Simulation summary

* NiRe2O8·4H2O (space group P-1, #2): HSE06 theoretical band gap 4.7 eV
* magnesium metavanadate (MgV2O6) (space group P-31m, #162): HSE12 theoretical band gap 3.4 eV
* HfSeS4 (space group P-1, #2): r²SCAN+D3(BJ) theoretical band gap 1.2 eV
* Ni5Al6 (space group Immm, #71), +2% equibiaxial strain in (001): HSE06 theoretical band gap 0.0 eV
* CrWO4 (space group Cmmm): r²SCANh theoretical band gap 1.6 eV
* Ba5Nb5O14 (space group P2/m, #10): HSE06 theoretical band gap 0.0 eV
* HfFeZn2Ag2 (space group Imm2, #44), periodic 1/1 multilayer: HSE06 theoretical band gap 0.0 eV
* Sb(TeO3)Cl (space group Pnma, #62): G0W0 with spin-orbit coupling theoretical band gap 5.1 eV
* Sc2SnO2 (space group I4/mmm, #139): HSE06 theoretical band gap 0.0 eV
* SnWSe4 (space group P2/m, #10): revTPSS theoretical band gap 0.0 eV
* As2Te5 (space group C2/m, #12): HSE06 theoretical band gap 0.0 eV
* Ir5GaAl4 (space group P4/mmm), +3% shear strain between [110] and [001]: HSE12s theoretical band gap 0.0 eV
* BaCoF6(11-20) (space group R-3m, #166), film 10.9 angstroms in thickness: MS0 theoretical band gap 0.7 eV
* xenotime yttrium(III) phosphate: GW (G₀W₀@r²SCAN) theoretical band gap 9.2 eV; vs experiment: band gap = 8.1 eV
* TaNbFe (space group Fmmm, #69): HSE06 theoretical band gap 0.0 eV
* K2MgPu2Se6 (space group C2/m): r²SCAN+rVV10 theoretical band gap 0.5 eV
* fluorite cadmium difluoride (space group Fm-3m, #225): LDA (VWN) theoretical band gap 2.8 eV; vs experiment: band gap = 8.0 eV (approximate)
* AuNbS3 (space group P21/m): HSE06 theoretical band gap 0.5 eV
* RbTa3O6(SeO3)2 (space group P-3m1, #164): HSE06 theoretical band gap 4.2 eV
* Gd3Sc5O12 (space group Ia-3d, #230): r2SCAN theoretical band gap 4.4 eV
* Na2InRhCl6 (space group R3, #146): optB88-vdW theoretical band gap 1.1 eV
* Ba5In4Te4S7 (space group Imm2, #44): DD-r²SCANH with spin-orbit coupling theoretical band gap 2.5 eV; vs experiment: band gap = 2.13 eV (optical absorption edge)
* FeScSb2O6 (space group P21/c, #14): r²SCAN+U+rVV10 theoretical band gap 2.1 eV
* ZrVO4 (space group C2/m, #12): HSE06 theoretical band gap 3.1 eV